Simulation summary

According to PET-OMAD-S+D3(BJ) (machine-learned potential), InAlO3 (#161) has an average volume per atom of 10.0 Å³ per atom.
According to r²SCAN+rVV10, CrVI4 (Imma) has an average volume per atom of 32.4 Å³ per atom.
As measured, CuZn (Pm-3m) has a volume of 12.77 Å³/atom (diffraction). At the PBEsol level, CuZn (#198) shows an average volume per atom of 12.6 Å³ per atom.
At the r²SCAN+rVV10 level, Cs3Li2GeAs3 (#155) shows an average volume per atom of 31.4 Å³ per atom.
At the PBEsol level, ScYN2 (#129) shows an average volume per atom of 12.8 Å³ per atom.
According to rigid-ion Morse (force field), ordered Ge0.75Si0.25O2 (#10) has an average volume per atom of 9.1 Å³ per atom.
According to r2SCAN, ordered CsRb0.5K1.5Sb (#115) has an average volume per atom of 41.3 Å³ per atom.
According to r2SCAN, MgZr2S3 (#164) has an average volume per atom of 18.2 Å³ per atom.